Calculated properties

Task: estimate the r2SCAN result for monoclinic SmKP2S6 (P2_1).
Answer: strongest IR peak position 657 cm^-1, absolute infrared intensity of the most intense band 442 km/mol, total integrated IR intensity 2790 km/mol and highest polar LO phonon frequency 674 cm^-1

Q: What does LDA give for orthorhombic ordered Hf3Te0.5Se1.5 (Amm2)?
A: The electronic DOS in a window of about ±0.2 eV centered on the Fermi energy is 0.342 states/eV per atom.

Task: estimate the r2SCAN+rVV10 result for orthorhombic UPd3Cs2Se6 (Fmmm).
Answer: magnetic moment on the uranium atom 1.89 μ_B

Task: estimate the r2SCAN+rVV10 result for CdPb4SSe4 (I-4m2).
Answer: ΔEf -0.44 eV per atom

As measured, GaTe (C2/m) at ambient pressure has a volume of 29.94 Å³/atom (diffraction).
Q: What does LDA give for NaCl-type gallium telluride (at 2 GPa)?
A: The average volume per atom is 23.4 Å³ per atom.

Q: What does r2SCAN+rVV10 with HSE06 band edges give for P-3m1 SnS2(0001) on R-3m Bi2Te2Se(0001)?
A: The valence-band edge of SnS2 above that of Bi2Te2Se is -1.82 eV.

Task: estimate the r2SCAN result for Sr2Cu2US5 (C2/m).
Answer: magnitude of ms(U) with SOC 1.80 μ_B and net spin moment with SOC 1.90 μB per formula unit

Task: estimate the HSE06 result for CuPt-ordered Ga0.5Al0.5As.
Answer: ΔEf -0.53 eV per atom